Computed values

Q: What does DFT-HSE06 give for Ca3GeO (space group #166)?
A: The calculated band gap is 1.2 eV.
Experiment gives Ca3GeO (Imma) a band gap of 0.8 eV (powder, diffuse reflectance).

Q: What does DFT-r2SCAN give for RhGa2 (space group #62)?
A: The interband ε2 (0.5 eV) is 9.2, the interband ε2 (0.75 eV) is 13, the interband ε2 (1 eV) is 10, the interband ε2 (1.25 eV) is 14, the interband ε2 (1.5 eV) is 17 and the interband ε2 (2 eV) is 19.

Q: What does r2SCAN+rVV10 give for the CsPO2S(001) surface (space group #2) (outermost layer S, subsurface Cs)?
A: The outer atoms move out from slab middle (S) is 0.04 Å.

Task: estimate the DFT-r2SCAN result for Sr3V2O3S4 (space group #173).
Answer: volume 20 Å³/atom

Task: estimate the DFT-r2SCAN result for BaCeV2O8 (space group #164).
Answer: electrons per atom (filled shells, Ba 5p) 5.9, band centre from the valence band top (filled shells, Ba 5p) -10.16 eV, electrons per atom (filled shells, Ce 5d) 1.3, band centre from the valence band top (filled shells, Ce 5d) -2.76 eV, electrons per atom (filled shells, Ce 4f) 0.9 and band centre from the valence band top (filled shells, Ce 4f) -1.49 eV

Task: estimate the r2SCAN+rVV10 result for BaPtSb2 (space group #63).
Answer: field gradient Vzz (Ba) -0.36 ×10²¹ V/m², quadrupole coupling size (Ba) 2.04 MHz and highest NQR line (Ba) 1.09 MHz

Task: estimate the DFT-r2SCAN result for Yb5Pt2 (space group #15).
Answer: mean Bader basin volume (Yb) 22.1 Å³ and mean Bader basin volume (Pt) 38.1 Å³

Task: estimate the DFT-r2SCAN result for AgInF4 (space group C2/c) (remark: has imaginary modes; without LO-TO splitting).
Answer: highest zone-center phonon 506 cm-1